Simulation summary

Within r²SCAN with HSE06 band edges, Ta on Na's site in NaBa3TaO6 (R-3c) (in the growth that favours it most) (remark: further charges may be stable) is found to have a formation energy with Fermi level at valence band top (charge +3) of -8.85 eV, a formation energy with Fermi level at valence band top (charge +2) of -5.33 eV and a formation energy with Fermi level at valence band top (charge 0) of 2.71 eV.

Within DFT (PBEsol), hexagonal LaZrB₄ (P6/mmm) is found to have a density of states within about 0.2 eV of the Fermi level of 0.323 states/eV per atom, a shear modulus (Hill average) of 171.1 GPa, a Young's modulus (Hill average) of 390.9 GPa, an elastic constant C11 of 404.9 GPa, an elastic constant C12 of 51.57 GPa and an elastic constant C13 of 84.12 GPa.

Within a learned potential, amorphous Ge₂₉Sb₂₄Te₄₇ is found to have a density of 5.732 g/cm³, a number density of 31.310 atoms/nm³ and a mean coordination of 3.177.

Within B3LYP, BN (F-43m) is found to have an isotropic shear modulus of 404 GPa, an isotropic Young's modulus of 898 GPa, an isotropic Poisson's ratio of 0.112, an elastic constant C11 of 826 GPa, an elastic constant C12 of 165 GPa and an elastic constant C13 of 165 GPa. Measurements on BN (F-43m) find a shear modulus of 405 GPa (cubic (c-BN)), a Young's modulus of 850 GPa (cubic, polycrystal, bulk, 100 nm indent depth, nanoindentation), a Poisson's ratio of 0.15 (cubic), a C11 of 820 GPa (cubic (c-BN)) and a C12 of 190 GPa (cubic (c-BN)).

Within r2SCAN meta-GGA, tetragonal TiTaAu (P4/nmm) is found to have a unscreened plasma energy of free electrons of 4.44 eV, a least unscreened plasma energy over polarisations of 3.42 eV, a lowest plasmon of 14.38 eV, a sunlight absorbed by an opaque piece of 43 %, a daylight through a 10 nm film of 17 % and a width of hyperbolic range of 0.00 eV.

Within r²SCAN+U, monoclinic Cs₂NaCoF₆ (C2/m) is found to have a volume of 17 Å³ per atom.

Within r²SCAN+DMFT at 600 K with a fixed double counting, paramagnetic, with an assumed rate for phonons, Mn3Pt (P63/mmc) is found to have a resistivity at 600 K by DMFT of 137 μΩ cm.

TiIrGa (P-62m) was studied in r2SCAN meta-GGA, where its reflectance (450 nm) equals 56 %, its reflectance (550 nm) equals 57 %, its reflectance (633 nm) equals 58 % and its reflectance (650 nm) equals 58 %.

Within HSE06 hybrid DFT, tetragonal CoPt₅Zn₄ (P4/mmm) (+1% (001) biaxial strain) is found to have a density of states within about 0.2 eV of the Fermi level of 0.200 states/eV per atom, a spin polarisation near the Fermi level of -5.39 % and a largest spin moment on one atom of 2.463 μB.

tetragonal ScMg₄Rh₅ (P4/mmm) was studied in r2SCAN meta-GGA, where its computed band gap equals 0.0 eV.

CuAl (101̄) on CuTe (001) was studied in r²SCAN+rVV10, where its work of separation equals 0.847 J/m², its shortest distance across equals 2.57 Å and its contact potential equals -0.278 eV.

tetragonal Ta₂Si (I4/mcm) was studied in r2SCAN meta-GGA, where its resistivity times mean free path along worst axis equals 18.3 ×10⁻¹⁶ Ω m².

Within an estimate of Ce³⁺'s light (r²SCAN+U ΔSCF and a learned potential's force constants), Cs2KYH6 (Fm-3m) is found to have an estimated Stokes shift of Ce³⁺ of 0.23 eV and an estimated width of each of Ce³⁺'s two emission bands at 300 K of 311 meV.

Within r²SCAN+U, triclinic CuNpF₆ (P1̄) is found to have an other spins edge below the valence band top of 0.97 eV and an other spins edge above the conduction band bottom of 1.67 eV.

Within PET-OMAD-S (machine-learned potential), monoclinic Ba₂LuWO₆ (C2/m) is found to have a lowest optical phonon at the zone centre (negative if imaginary) of -47.51 cm⁻¹.

monoclinic Ag₂GeS₃ (Cc) (+3% (001) biaxial strain) was studied in DFT (PBEsol) (remark: doubtful: the gap is so narrow that the bands may be inverted), where its mean electron effective mass equals 0.09 electron masses.